r2SCAN predicts that CsRbAgSb (P21/m) has a cell length a of 6.711 Å, a unit-cell edge length b of 6.650 Å, a lattice constant c of 7.518 Å, a crystallographic density Dx of 4.631 g/cc, a ⟨dNN⟩ of 3.251 Å and a lattice parameter β (conventional cell) of 106.7 deg.

optB88-vdW gives BaV2O6·H2O (P212121) a cell length a of 7.383 Å, a unit-cell edge length b of 9.013 Å and a lattice constant c of 9.787 Å.

r2SCAN gives substitutional P on the S site in V2CS (R-3m) (1 in 7) a cell length a of 3.096 Å, a lattice constant c of 16.48 Å, an average of the 6 shortest interatomic distances from the doping site of 2.478 Å and an atomic volume change ΔΩ/Ω0 of -0.251 %.

optB86b-vdW gives half-Heusler HfCoSb (F-43m) a cell length a of 6.025 Å. As measured, it has a = 6.038 Å.

r2SCAN gives Au3Mg4Ge (C2/m) a cell length a of 8.037 Å, a unit-cell edge length b of 4.627 Å, a lattice constant c of 8.082 Å, a crystallographic density Dx of 8.924 g/cc, a ⟨dNN⟩ of 2.813 Å and an average bond length from Au to its 8 closest atoms of 2.839 Å.

r2SCAN gives ZnS (P3m1) a cell length a of 3.808 Å, a lattice constant c of 24.93 Å, a crystallographic density Dx of 4.133 g/cc and a ⟨dNN⟩ of 2.334 Å. Experimentally, ZnS (α, P63mc) has a density of 3.98 g/cm³ (300 K).

r2SCAN gives Ca2Co4B4ON (Cmmm) (+2.4% uniaxial strain along [100]) a cell length a of 4.996 Å, a unit-cell edge length b of 10.24 Å, a lattice constant c of 4.866 Å, a crystallographic density Dx of 5.190 g/cc, a ⟨dNN⟩ of 1.828 Å and a shortest O nearest-neighbour distance of 1.559 Å.

r2SCAN gives substitutional Ta on the Hf site in RhZr3Hf3Sb2 (P31m) (1 in 9) a cell length a of 7.786 Å, a lattice constant c of 3.635 Å, an average of the 2 shortest interatomic distances from the doping site of 2.605 Å and an atomic volume change ΔΩ/Ω0 of -0.720 %.

r2SCAN gives Ga3NPSb (P3m1) (at 8 GPa) a cell length a of 3.663 Å, a lattice constant c of 9.371 Å, a crystallographic density Dx of 5.731 g/cc, a ⟨dNN⟩ of 2.167 Å, a shortest Ga nearest-neighbour distance of 1.926 Å and a maximum first-shell bond length around gallium of 2.485 Å.

r2SCAN predicts that substitutional N on the O site (6-fold site) in Nb2LaRb2O7Cl (P4/mmm) (14.3% N) has a cell length a of 3.885 Å, a lattice constant c of 15.23 Å, an average of the 2 shortest interatomic distances from the doping site of 2.353 Å and an atomic volume change ΔΩ/Ω0 of 0.997 %.

r2SCAN+rVV10 predicts that Ti2SSe3 (P-1) has a cell length a of 6.571 Å, a unit-cell edge length b of 7.005 Å, a lattice constant c of 7.009 Å, a crystallographic density Dx of 4.569 g/cc and a ⟨dNN⟩ of 2.461 Å.

r2SCAN predicts that Zn2CaP2 (P-3m1) (+4.5% uniaxial strain along [11-20]) has a cell length a of 4.033 Å, a lattice constant c of 6.753 Å, a crystallographic density Dx of 3.962 g/cc, a ⟨dNN⟩ of 2.519 Å, a shortest Zn nearest-neighbour distance of 2.421 Å and a maximum first-shell bond length around zinc of 2.501 Å. Measurements on unstrained Zn2CaP2 (P-3m1) find a = 4.038, c = 6.836 Å (diffraction).

r2SCAN predicts that In2TaNbO8 (P2) (-1.5% biaxial strain in the (010) plane) has a cell length a of 4.777 Å, a unit-cell edge length b of 5.892 Å, a lattice constant c of 5.085 Å, a crystallographic density Dx of 7.328 g/cc, a ⟨dNN⟩ of 1.951 Å and a shortest Ta nearest-neighbour distance of 1.891 Å.

r2SCAN predicts that substitutional Lu on the Y site in AlY3O (Pm-3m) (1 in 24) has a cell length a of 4.713 Å, an average of the 2 shortest interatomic distances from the doping site of 2.291 Å and an atomic volume change ΔΩ/Ω0 of -0.355 %.

r2SCAN predicts that substitutional vanadium on the Mo site (site 2 of 2) in MoY3O6 (R-3) (1 in 4) has a cell length a of 9.435 Å, a lattice constant c of 10.90 Å, an average of the 6 shortest interatomic distances from the doping site of 2.081 Å and an atomic volume change ΔΩ/Ω0 of -0.899 %.

PBEsol predicts that CuFe2Hf3 (P4/mmm) has a cell length a of 3.102 Å, a lattice constant c of 9.657 Å, a crystallographic density Dx of 12.70 g/cc and a ⟨dNN⟩ of 2.704 Å.

r2SCAN gives Au8VNb (Cmmm) a cell length a of 4.109 Å, a unit-cell edge length b of 20.43 Å, a lattice constant c of 4.110 Å, a crystallographic density Dx of 16.55 g/cc and a ⟨dNN⟩ of 2.855 Å.

PBEsol predicts that Hg2SSe (I-42d) has a cell length a of 6.006 Å, a lattice constant c of 11.99 Å, a crystallographic density Dx of 7.866 g/cc, a ⟨dNN⟩ of 2.574 Å and a shortest interatomic distance involving Hg of 2.548 Å.

r2SCAN predicts that substitutional Te on the Bi site in K2Ca2SbBi (P4mm) (1 in 4) has a cell length a of 5.323 Å, a lattice constant c of 8.428 Å, an average of the 9 shortest interatomic distances from the doping site of 3.680 Å and an atomic volume change ΔΩ/Ω0 of -0.379 %.

revPBE+D3 gives L12 SnPd3 a cell length a of 3.961 Å. In experiments on SnPd3 (Pm-3m), a = 3.976 Å (diffraction).

r2SCAN predicts that GaAgSe2 (Fdd2) has a cell length a of 8.499 Å, a unit-cell edge length b of 8.500 Å, a lattice constant c of 11.01 Å, a crystallographic density Dx of 5.604 g/cc and a ⟨dNN⟩ of 2.479 Å. In experiments on GaAgSe2 (chalcopyrite, I-42d), the density is 5.7 g/cm³ (298 K).

r2SCAN predicts that La3SbO3 (P-1) has a cell length a of 4.126 Å, a unit-cell edge length b of 7.246 Å and a lattice constant c of 11.10 Å.

vdW-DF3-opt2 gives Na2ZnSn2S6 (Fdd2) a cell length a of 13.029 Å, a unit-cell edge length b of 23.512 Å and a lattice constant c of 7.235 Å. As measured, it has a = 12.951, b = 23.58, c = 7.285 Å (293 K, diffraction, on the paper's own axes).

r2SCAN predicts that Ga5Ru2Ba (Immm) (-0.5% biaxial strain in the (001) plane) has a cell length a of 4.272 Å, a unit-cell edge length b of 7.082 Å, a lattice constant c of 10.99 Å, a crystallographic density Dx of 6.869 g/cc, a ⟨dNN⟩ of 2.567 Å and a shortest Ga nearest-neighbour distance of 2.357 Å.